DFT results

Na3LiTl4Br8 [R-3m] was studied in r²SCAN+rVV10, where its energy above the convex hull equals 37 meV atom⁻¹, its cohesive energy equals 2.97 eV per atom, its ρ equals 5.36 g/cc and its ΔE_f with SOC equals -1.288 eV per atom.
Within DFT (r2SCAN), Y2Mn3FeGe4 [P-4m2] is found to have a Drude plasma frequency of 2.08 eV, a root mean square (RMS) electron velocity on the Fermi surface of 2.46 ×10⁵ m/s, a ρλ of 30.6 ×10⁻¹⁶ Ω m², a smallest principal plasma frequency of 1.77 eV, a largest intraband plasma frequency of 2.22 eV and a best-axis ρλ of 25.7 ×10⁻¹⁶ Ω m².
O_{i} in yttrium scandate [P6_3cm] (defect formation energy minimized over growth conditions) was studied in r²SCAN with HSE06 band edges, where its E_f(q = +1, E_F = E_VBM) equals 1.44 eV, its E_f(q = 0, E_F = E_VBM) equals 2.23 eV, its E_f(q = -1, E_F = E_VBM) equals 4.41 eV and its E_f(q = -2, E_F = E_VBM) equals 6.09 eV.
LiU3O8 [Amm2] was studied in r²SCAN+U, where its constant-volume specific heat capacity at 298 K equals 0.289 J/g·K.
Mg on Cu's site in Cu2HgSnS4 [I-42m] was studied in r²SCAN with HSE06 band edges (remark: further charges may be stable), where its (0/+1) CTL above the VBM equals 0.69 eV and its (0/+1) CTL below the CBM equals 0.00 eV.
Within r²SCAN+rVV10, amorphous B0.51Al0.21Si0.16Ca0.12Ox (remark: a learned potential made the glass) is found to have a mass density of 2.348 g/cc, a Young modulus of 53.203 GPa, a mean cationic coordination number ⟨CN⟩ of 3.841, an avg. bond length of 1.713 angstrom and a formation energy of -2.852 eV per atom.
Within DFT (PBE), Ba6BiB3S12 [P2_1/c] is found to have a mean atomic volume of 26.4 Å^3/atom. As measured, it has a volume of 25.68 Å³/atom (293 K, diffraction).
PbLa2Br2 [P-3m1] was studied in r²SCAN+rVV10 shifted to the HSE06 gap, where its n(0) equals 3.44, its optical dielectric constant equals 11.9, its refractive index at 589 nm equals 2.79, its zero-frequency electronic birefringence Δn(0) equals 0.681, its Δn(589 nm) equals 1.515 and its absorption threshold for vertical transitions at α = 1 μm⁻¹ equals 0.82 eV.
Ni21Zn2B20 [I4/mmm] was studied in DFT (r2SCAN), where its ε_2 at 3 eV excluding the intraband (Drude) term equals 10 and its ε_2 at 5 eV excluding the intraband (Drude) term equals 8.3.
LaHfTaIr2 [I-4m2] was studied in DFT (r2SCAN), where its Drude plasma frequency equals 4.07 eV, its root mean square (RMS) electron velocity on the Fermi surface equals 4.97 ×10⁵ m/s, its ρλ equals 15.1 ×10⁻¹⁶ Ω m², its smallest principal plasma frequency equals 3.01 eV, its largest intraband plasma frequency equals 4.51 eV and its best-axis ρλ equals 12.5 ×10⁻¹⁶ Ω m².
Within r²SCAN+rVV10 with HSE06 band edges, PtSeS on WSSe (remark: this method failed a lab check: barrier for holes) is found to have a ΔE_v (bottom layer relative to the top layer) of 1.396 eV.
MgCr6P4 [P-6m2] was studied in DFT (r2SCAN), where its enthalpy of formation equals -0.47 eV per atom.